In the lab, unstrained ZrNi2Si2 (I4/mmm) shows a volume of 13.61 Å³/atom (diffraction). GGA-PBEsol predicts that ZrNi₂Si₂ (space group I4/mmm, no. 139) (under biaxial strain of -0.75% in the (110) plane) has a volume of 13.3 Å³ per atom.
PET-OMat-S (machine-learned potential) gives Fe3Ni5 (space group R-3m) (+0.8% biaxial strain in the (0001) plane) a volume of 11.2 Å³ per atom.
r²SCAN predicts that Cu₂TiO₄ (space group P1̄, no. 2) has a volume of 10.5 Å³ per atom.
r²SCAN predicts that ZnIn3PTe3Se (space group P1) has a volume of 31.0 Å³ per atom.
MACE-MPA-0 (machine-learned potential) predicts that In₂Ga₂P₃Sb (space group Cm, no. 8) has a volume of 26.0 Å³ per atom.
HSE gives NaBaAgHfS₄ (space group P4̄2c, no. 112) a volume of 26.0 Å³ per atom.
r²SCAN predicts that GaTaO4 (space group C2/m) has a volume of 12.4 Å³ per atom.
r²SCAN predicts that Y₃O₄ (space group C2/c, no. 15) has a volume of 15.7 Å³ per atom.